orthorhombic SrCaPd2Sn4 (100) surface (Amm2, orthorhombic), terminated by half a plane of SrPd over Sn; DFT-r2SCAN; surface energy: 0.88 J/m²
chalcopyrite AISe, +1.5% biaxial strain in the (110) plane; optPBE-vdW (remark: without LO-TO splitting); ω_max(Γ): 186 cm^-1; vs expt.: unstrained AgInSe2 (I-42d): highest zone-centre phonon 219 cm⁻¹ (single crystal, polarised far-infrared reflectivity at room temperature)
BaSr3Ag4 (Pm); DFT-r2SCAN; 5p-projected electron count per Ba site in the occupied bands: 6.0; barycentre of the filled part of the Ba 5p band referenced to the Fermi energy: -14.31 eV; 4d-projected electron count per Ag site in the occupied bands: 9.9; barycentre of the filled part of the Ag 4d band referenced to the Fermi energy: -4.98 eV
rhombohedral Fe6WO12 (R-3, rhombohedral); DFT-r2SCAN; max. atomic moment: 3.63 Bohr magnetons; magnetization: 0.00 T; energy gain of the FM state over the most stable alternative spin configuration: -280 meV per magnetic atom